hexagonal MoNb2N3 [P6_3/mmc] was studied in hybrid DFT (HSE06) (remark: doubtful: it includes the strain energy of another functional's geometry), where its ΔE_f equals -0.84 eV atom⁻¹.

Within PET-OMAD-S (machine-learned potential), rhombohedral ordered Sn0.25Ge0.75 [R3m] is found to have a ΔE_f of 0.05 eV atom⁻¹.

Within DFT (r2SCAN), tetragonal CaZr4Zn5 [P4/mmm] is found to have a ΔE_f of -0.28 eV atom⁻¹.

trigonal Cs3K2PuF9 [P-3m1] was studied in r²SCAN+U, where its ΔE_f equals -3.27 eV atom⁻¹.

hexagonal chromium gallium carbide (Cr2GaC) [P6_3/mmc] was studied in r²SCAN+D4, where its ΔE_f equals -0.12 eV atom⁻¹.

Within r²SCAN+rVV10, monoclinic K3Pm2SmTe6 [C2/m] is found to have a ΔE_f of -1.67 eV atom⁻¹.

Within DFT (r2SCAN), orthorhombic RbCuO2 [Cmcm] is found to have a ΔE_f of -1.14 eV atom⁻¹.

Within DFT (r2SCAN), V12Al3C8 [P63/mcm] is found to have a ΔE_f of -0.64 eV atom⁻¹.

rhombohedral Ni2CuSi4 [R-3m] was studied in DFT (r2SCAN), where its ΔE_f equals -0.28 eV atom⁻¹.

trigonal Nb3Fe8Ga [P3m1] was studied in DFT (r2SCAN), where its ΔE_f equals -0.03 eV atom⁻¹.

IrCu2Zn [I-4m2] was studied in DFT (r2SCAN), where its ΔE_f equals -0.05 eV atom⁻¹.

Within r²SCAN+D4, rhombohedral ordered Cd0.8Hg0.2Se [R3m] (remark: doubtful: it includes the strain energy of another functional's geometry) is found to have a ΔE_f of -0.63 eV atom⁻¹.

Within SevenNet-l3i5 (machine-learned potential), rhombohedral ordered Sn0.6Ge0.2Si0.2 [R3m] is found to have a ΔE_f of 0.09 eV atom⁻¹.

Within r²SCAN+U, Sr8CoFe7O24 [Pm-3m] is found to have a ΔE_f of -2.19 eV atom⁻¹.

Within PET-OMat-S (machine-learned potential), tetragonal La2Ni2In [P4/mbm] is found to have a ΔE_f of -0.45 eV atom⁻¹.

Within DFT (r2SCAN), tetragonal Hf4VBi2 [I4/mcm] is found to have a ΔE_f of -0.27 eV atom⁻¹.

Within OFR2, tetragonal LaTi2B2 [I4/mmm] is found to have a ΔE_f of -0.20 eV atom⁻¹.

rhombohedral Bi2TeS2 [R-3m] was studied in HSE06+D3, where its ΔE_f equals -0.28 eV atom⁻¹.

tetragonal spinel zinc manganese oxide was studied in r²SCAN+U, where its ΔE_f equals -1.97 eV atom⁻¹. Experimentally, it has a formation enthalpy of -1337 kJ/mol (hetaerolite, 298.15 K).

D022 TaPd3 was studied in BEEF-vdW, with its ensemble's spread, where its ΔE_f equals -0.43 eV atom⁻¹. When it is measured, the formation enthalpy is -144.4 kJ/mol (direct synthesis calorimetry at 1473 K).

Within DFT (r2SCAN), orthorhombic Ba2VN3 [Cmce] is found to have a ΔE_f of -1.30 eV atom⁻¹.

Within hybrid DFT (HSE06), tetragonal BaAuIn3 [I4mm] is found to have a ΔE_f of -0.55 eV atom⁻¹.

Within DFT (r2SCAN), cubic Fe5Co24 [I-43m] is found to have a ΔE_f of -0.01 eV atom⁻¹.

monoclinic Ba2LuInO5 [Cm] was studied in hybrid DFT (HSE06), where its ΔE_f equals -2.64 eV atom⁻¹.